First-principles data

ZrCuAg (P-6m2) was studied in r²SCAN, where its resistivity times mean free path along worst axis equals 12.3 ×10⁻¹⁶ Ω m².
Within r²SCAN, Ru<sub>4</sub>AuAl<sub>5</sub> (P4/mmm) is found to have a plasma frequency of 5.65 eV, a rms Fermi velocity of 5.58 ×10⁵ m/s, a resistivity times mean free path of 10.4 ×10⁻¹⁶ Ω m², a lowest plasma frequency of 4.31 eV, a highest plasma frequency of 6.21 eV and a resistivity times mean free path along best axis of 8.26 ×10⁻¹⁶ Ω m².
Y<sub>2</sub>LuAlO (P4/mmm) (pressurized to 5 GPa) was studied in r²SCAN, where its volume equals 19.5 Å³/atom.
Within r2SCAN+U, Ti<sub>2</sub>VO<sub>4</sub> (Fdd2) is found to have a rms displacement at 298 K (Ti, a) of 0.064 Å, a rms displacement at 298 K (Ti, b) of 0.069 Å, a rms displacement at 298 K (Ti, c) of 0.056 Å, a rms displacement at 298 K (V, a) of 0.057 Å, a rms displacement at 298 K (V, b) of 0.064 Å and a rms displacement at 298 K (V, c) of 0.063 Å.
Within r²SCAN, VH<sub>2</sub> on α-Ga<sub>2</sub>O<sub>3</sub>(0001) is found to have an interface energy of -2.29 J/m².
barium ditelluride (I4/mcm) was studied in r2SCAN+rVV10, where its mean on site force constant (Ba) equals 61 N/m and its mean on site force constant (Te) equals 74 N/m.
Substitutional chlorine on the fluorine site (ClF) in alpha-PbO2-type magnesium fluoride was studied in r2SCAN with HSE06 band edges, where its emission width at 300 K (electron capture at charge +1) equals 0.86 eV.
TiWGe (P4/nmm) was studied in HSE06, where its volume equals 15.2 Å³/atom.
Within HSE06, Rb<sub>6</sub>IBr<sub>5</sub> (C2/m) is found to have a computed band gap of 5.19 eV.
Within r2SCAN+rVV10, Fm-3m Co2MnSi(111) on P-3m1 Er2O2Se(0001) (remark: this method failed a lab check: work of separation) is found to have a work of separation of 2.49 J/m².
Within HSE06, chromium triiodide (C2/m) is found to have a computed least direct gap of 1.84 eV and a computed band gap with spin-orbit coupling of 1.47 eV. Experimentally, it has an optical gap of 1.14 eV (single crystal, 300 K, transmittance and reflectance).
Within r2SCAN+rVV10 with HSE06 band edges, a TaC(100) (Fm-3m) contact on AlP(110) (F-43m) (remark: this method failed a lab check: a barrier's change between two metals on one substrate) is found to have an electron barrier of 0.90 eV and a hole barrier of 1.36 eV.